Measured properties

Ba(ZnSn)2 (P4/nmm, Z = 2, powder X-ray diffraction) was studied experimentally, and its volume of the conventional unit cell equals 255.2 Å³.